DFT results

Y2AsO (No. 166) / r²SCAN / resistivity times mean free path along worst axis: 20.9 ×10⁻¹⁶ Ω m²
AgGaSTe (Cc), (010) surface, 12.7 Å film / r²SCAN / calculated band gap: 1.7 eV
(010) CoSc2Si2 surface (No. 12), top layer CoSc2Si2, then CoSc2Si2 / r²SCAN / surface energy: 2.1 J/m2
ZnRh2Y3Mg3 (No. 189) / PET-OMAD-S (machine-learned potential) / volume: 21 Å³/atom
AlGa2BP4 (No. 38) / r²SCAN+D4 / lowest optical phonon at the zone centre (negative if imaginary): 89.28 cm⁻¹
face-centered cubic metallic lead / LDA / Poisson's ratio (Hill average): 0.387 / longitudinal speed of sound in a polycrystal: 2.419 km/s / transverse speed of sound in a polycrystal: 1.039 km/s / elastic Debye temperature: 113.9 K; vs experiment: Poisson's ratio 0.44 (polycrystal, 295 K), longitudinal speed of sound 1960 m/s (298 K, rolled), transverse speed of sound 0.7 km/s (isotropic), Debye temperature 88 K (approximate value)
Co2Fe (No. 123) / r²SCAN / absorption of a small sphere in water (400 to 700 nm): 14 μm²/μm³ / absorption of a small sphere in water (700 to 1350 nm): 6.2 μm²/μm³
AlHf3 (No. 194) / r²SCAN / states at Fermi level with spin-orbit coupling: 0.49 per eV per atom / cohesive energy with spin-orbit coupling: 5.66 eV/atom
ZnRuZr6 (No. 139) / r²SCAN (remark: metallic, and in good metals electrons carry most of the heat) / bulk over shear modulus: 2.39 / longitudinal sound speed: 4.94 km/s / transverse sound speed: 2.56 km/s / mean sound speed: 2.86 km/s / Debye temperature: 312 K / minimum lattice thermal conductivity: 0.75 W/(m K)
Zr2RhGe2 (C2/m), (20-1) surface / the study of adsorption in HSE06+D4 (starting from r²SCAN's structures) / adsorption energy of O by HSE06+D4: -1.45 eV
monoclinic chromium monosulfide / HSE06 / volume: 17 Å³/atom; vs experiment: CrS (P63/mmc): volume 14.81 Å³/atom (diffraction)
C14H12N2S4 (No. 2) / BEEF-vdW / calculated band gap: 0.7 eV
Ca2Sb (No. 139), holes / r²SCAN with spin–orbit coupling (remark: The undoped crystal's own electrons and holes change the coefficient by 10 μV/K or more up to 10²⁰ per cm³ at 300 K, up to 10²¹ at 600 K and up to 10²¹ at 900 K, and the second set's often at heavier doping and lower temperature too. Those values, of which some even have their sign reversed, hang on the gap, and on giving electrons and holes the same relaxation time. r2SCAN usually makes a gap too narrow. HSE06 gives these bands a gap of 0.43 eV) / Seebeck coefficient at 600 K (doping 1e+18 per cm³): -73 μV/K / Seebeck coefficient at 600 K (doping 1e+19 per cm³): -67 μV/K / Seebeck coefficient at 600 K (doping 1e+20 per cm³): 2 μV/K / Seebeck coefficient at 600 K (doping 1e+21 per cm³): 114 μV/K
AgScS2 (Pnma), (010) surface / r²SCAN (remark: perhaps lowered by a distortion) / surface energy: 0.6 J/m2
Pt5Pd2Ni2 (No. 12) / r²SCAN / electrons per atom (filled shells, Ni 3d): 8.6 / band centre from the Fermi level (filled shells, Ni 3d): -2.31 eV / electrons per atom (filled shells, Pd 4d): 9.3 / band centre from the Fermi level (filled shells, Pd 4d): -2.96 eV / electrons per atom (filled shells, Pt 5d): 9.0 / band centre from the Fermi level (filled shells, Pt 5d): -3.38 eV
RhMoNb2 (No. 123) / r²SCAN / interband ε2 (0.5 eV): 62 / interband ε2 (0.75 eV): 54 / interband ε2 (1 eV): 39 / interband ε2 (1.25 eV): 31 / interband ε2 (1.5 eV): 46 / interband ε2 (2 eV): 37
α-cristobalite GeO2 (P41212) / PBEsol / lowest optical phonon at the zone centre (negative if imaginary): 69.49 cm⁻¹ / lattice thermal conductivity across the c axis at 300 K: 4.648 W/(m K); vs experiment: GeO2 (P42/mnm): thermal conductivity 52.9 W/(m K) (film, 1100 nm, along c, 300 K, time-domain thermoreflectance)
Ti11CaO20 (No. 2) / r²SCAN+U / bulk over shear modulus: 2.06 / longitudinal sound speed: 7.61 km/s / transverse sound speed: 4.13 km/s / mean sound speed: 4.61 km/s / Debye temperature: 615 K / minimum lattice thermal conductivity: 1.8 W/(m K)
Hf(0001)/1L WSi2N4 junction / r²SCAN+rVV10 / unrelaxed work of separation: 0.312 J/m² / spacing: 3.72 Å / work function of the contact: 4.46 eV / change of vacuum level on adding the sheet: -0.822 eV
scandium oxybromide (No. 59) / r²SCAN+rVV10 / gap slope with pressure: 38.9 meV/GPa / calculated gap slope with log volume: -1.11 eV / calculated least direct gap slope with log volume: -0.15 eV / hydrostatic bulk modulus: 28.7 GPa
Sn4Au2Pd (No. 12), 119Sn Mössbauer spectrum / r²SCAN / mean isomer shift against CaSnO3 or SnO2: 2.27 mm/s
PdMnHf4 (No. 123) / r²SCAN / states at the Fermi level: 0.88 per eV per atom
Ru3Sc3BP2 (No. 189) / r²SCAN / quadrupole coupling size (Ru): 59.0 MHz / highest NQR line (Ru): 16.4 MHz / field gradient Vzz (B): -0.14 ×10²¹ V/m² / field gradient's asymmetry (B): 0.00 / quadrupole coupling size (B): 0.135 MHz / highest NQR line (B): 0.068 MHz
(130) Mg2LaLi surface (No. 63) / r²SCAN / work function: 3.1 eV
Hf2LaBaO6 (No. 123) / MACE-MPA-0 (machine-learned potential) / lowest optical phonon at the zone centre (negative if imaginary): -76.56 cm⁻¹
Cr4BC (No. 97) / AM05 (remark: doubtful: it includes the strain energy of another functional's geometry) / energy of formation: -0.3 eV/atom
(110) VTe4 surface (No. 124), top layer Te, then Te and V / r²SCAN+rVV10 / tensile surface stress averaged over directions: 0.0 N/m
CaAl4O7 (C2/c), at 600 K / r²SCAN / cubic forces at classical thermal displacements percent of harmonic: 19 / four phonon percent of heat carrying phonons scattering: 17 / tunnelling percent of conductivity: 31
Zr3GeC2 (No. 194) / r²SCAN / interband ε2 (0.5 eV): 25 / interband ε2 (0.75 eV): 20 / interband ε2 (1 eV): 21 / interband ε2 (1.25 eV): 22 / interband ε2 (1.5 eV): 24 / interband ε2 (2 eV): 20
SrTi2N3 (Immm), (010) surface / RPBE / adsorption energy of N by RPBE: 1.05 eV
WSnCu6S8 (No. 216) / r²SCAN (remark: signs depend on the cell's orientation) / electrons' part of the Pockels coefficient (r41): -0.99 pm/V
CoFeAcB2 (No. 119) / r²SCAN / electrons per atom (filled shells, Ac 6d): 2.1 / band centre from the Fermi level (filled shells, Ac 6d): -3.17 eV / electrons per atom (filled shells, Ac 5f): 0.4 / band centre from the Fermi level (filled shells, Ac 5f): -3.40 eV / electrons per atom (filled shells, Fe 3d): 6.9 / band centre from the Fermi level (filled shells, Fe 3d): -1.96 eV